Calculated properties

compound; symmetry; case; functional; remark; result; measured
RbNa2BO3; No. 59; -; HSE06; -; calculated least direct gap 4.53 eV; -
GeSiS2Se2; No. 5; C2-type order, 50% pairs of dissimilar atoms; LDA; -; "hole mass (harmonic mean over directions) 0.512 m_e; energy relative to the C2 order with 67% unlike pairs 2.562 meV/atom"; -
lithium platinum antimonide Li5Pt3Sb3; No. 160; -; r2SCAN; -; net moment 0.0 μB per atom; -
Ti-Pd compound TiPd2; No. 71; -; r2SCAN; -; "width of the hyperbolic range of photon energy 0.00 eV; chroma C* 4; lightness L* 76; redness a* -3; yellowness b* -3; least plasma energy over polarisations 3.73 eV"; -
Sc-Hf-Os-Pt compound Sc2Hf2Os3Pt; No. 123; -; r2SCAN; -; "density 14.81 g/cm³; cohesive energy 7.23 eV/atom; states at Fermi level 0.15 per eV per atom"; -
Si17N21; No. 12; -; r2SCAN; -; mean electron mass 1.02 electron masses; -
Ta-Mo compound TaMo2; No. 139; -; r2SCAN; -; energy of formation -0.2 eV per atom; -
Zr2HIBr5; Cm; -; optB86b-vdW; -; volume 28 Å³ per atom; -
BiMg2O2(PO4); Cmcm; -; HSE06; -; volume 12 Å³ per atom; BiMg2O2(PO4) (Pnma): volume 12.25 Å³/atom (diffraction)
SnGeS2; No. 186; -; HSE06; -; "calculated least direct gap 1.46 eV; calculated band gap with spin-orbit coupling 0.75 eV"; -
sodium hexafluorophosphate; No. 148; -; r²SCAN+rVV10; -; "lowest optical vibration at Γ -17 cm⁻¹; highest vibration at Γ, with the longitudinal shift 915 cm⁻¹"; -
B11 ZrAg; -; -; PBEsol; -; "density 8.530 g/cm³; mean distance to the nearest neighbour 2.877 Å; lattice constant a 3.444 Å; lattice constant c 6.535 Å; mean distance from the Zr site to its 12 nearest neighbours 3.112 Å"; a = 3.471, c = 6.603 Å (B11)
CsCl-type RbBr; Pm-3m; +0.75% uniaxial strain along [110]; PBE; -; calculated smallest direct gap 4.053 eV; unstrained RbBr (NaCl structure, Fm-3m): band gap 7.2 eV
calcium chromium oxide Ca2CrO3; No. 71; -; HSE06; -; energy of formation -2.6 eV per atom; -
cesium potassium oxide CsKO2; No. 31; -; r2SCAN; -; "density 3.53 g/cm³; energy above competing phases 17 meV/atom; cohesive energy 2.95 eV/atom"; -
CaZnGeO4; No. 82; -; r2SCAN; -; volume 13 Å³ per atom; -
NeHfCl3; No. 194; -; r2SCAN; -; volume 28 Å³ per atom; -
CoInCrS4; Imma; -; r2SCAN; -; "density 4.36 g/cm³; energy above competing phases 42 meV/atom; cohesive energy 3.98 eV/atom"; -
potassium bismuth sulfide; No. 166; -; GLLB-SC; doubtful; hole mass (harmonic mean over directions) 1.774 m_e; -
titanium molybdenum nitride TiMoN; No. 109; -; r2SCAN; -; energy of formation -0.9 eV per atom; -
Nb4AsP3; No. 9; phosphorus-site selenium (Se(P)) (site 2 of 3), sublattice concentration 1/12; PBEsol; doubtful: it includes the strain energy of another functional's geometry; substitution energy 0.5 eV; -
rock-salt CaSe; Fm-3m; at 1 GPa; HSE06; -; calculated band gap 2.9 eV; CaSe (Fm-3m) at ambient pressure: band gap 3.85 eV
GaAl3PAs3; No. 6; -; HSE06@PBE; -; calculated band gap 1.9 eV; -
ZnIn2Se4; P63mc; -; HSE06+D3; -; "calculated least direct gap 0.83 eV; density 5.72 g/cm³; energy above competing phases 70 meV/atom"; "ZnIn2Se4 (defect chalcopyrite, I-4): density 5.44 g/cm³; ZnIn2Se4 (phase not stated): smallest direct gap 2.0 eV"